* Cu3Au-type Pt<sub>3</sub>Cr, +1.5% biaxial strain in the (110) plane: hybrid DFT (HSE06) (remark: without LO-TO splitting) highest Γ-point phonon frequency 221 cm^-1
* rock-salt PbSe, -3.6% uniaxial strain along [111], other dimensions held: GFN1-xTB (tight binding) (remark: without LO-TO splitting) highest Γ-point phonon frequency 48 cm^-1 [lab value: unstrained PbSe (Fm-3m): zone-centre TO phonon = 44 cm⁻¹ (300 K)]
* MoLi<sub>2</sub>NaF<sub>6</sub> (R-3), -1.5% uniaxial strain along [0001]: DFT (r2SCAN) (remark: without LO-TO splitting) highest Γ-point phonon frequency 536 cm^-1
* BaSO<sub>4</sub> (Cmcm): DFT (r2SCAN) (remark: without LO-TO splitting) highest Γ-point phonon frequency 1122 cm^-1 [lab value: BaSO4 (Pnma): highest zone-centre phonon = 1167 cm⁻¹ (Raman)]
* GeIBr (Pmn2<sub>1</sub>): DFT (LDA) (remark: without LO-TO splitting) highest Γ-point phonon frequency 169 cm^-1
* VCu<sub>2</sub>AgSe<sub>4</sub> (P-42m): DFT (r2SCAN) (remark: without LO-TO splitting) highest Γ-point phonon frequency 340 cm^-1
* Al<sub>4</sub>ZnNi (I4<sub>1</sub>/amd): DFT (PBEsol) (remark: without LO-TO splitting) highest Γ-point phonon frequency 334 cm^-1
* Ti<sub>3</sub>CN<sub>2</sub> (P4/nmm): MACE-MPA-0 (machine-learned potential) (remark: without LO-TO splitting) highest Γ-point phonon frequency 642 cm^-1
* Bi<sub>2</sub>MgO<sub>6</sub> (P-31m): hybrid DFT (HSE06) (remark: without LO-TO splitting) highest Γ-point phonon frequency 596 cm^-1
* Cr<sub>4</sub>NiZnS<sub>8</sub> (F-43m): DFT (r2SCAN) (remark: has imaginary modes; without LO-TO splitting) highest Γ-point phonon frequency 391 cm^-1
* FeTaGe (Pnma): DFT (r2SCAN) (remark: without LO-TO splitting) highest Γ-point phonon frequency 319 cm^-1
* xilingolite (Bi<sub>2</sub>Pb<sub>3</sub>S<sub>6</sub>): r2SCAN+rVV10 (remark: without LO-TO splitting) highest Γ-point phonon frequency 291 cm^-1
* L12 TiPt3 (Pm-3m), +1% uniaxial strain along [111]: DFT (PBEsol) (remark: without LO-TO splitting) highest Γ-point phonon frequency 179 cm^-1
* Ga4PBi2Sb (R3m): PET-OMAD-S (machine-learned potential) (remark: without LO-TO splitting) highest Γ-point phonon frequency 323 cm^-1
* LuVN2 (P63/mmc): hybrid DFT (HSE06) (remark: without LO-TO splitting) highest Γ-point phonon frequency 738 cm^-1
* Pd<sub>7</sub>Ti (P-6m2): DFT (PBEsol) (remark: without LO-TO splitting) highest Γ-point phonon frequency 231 cm^-1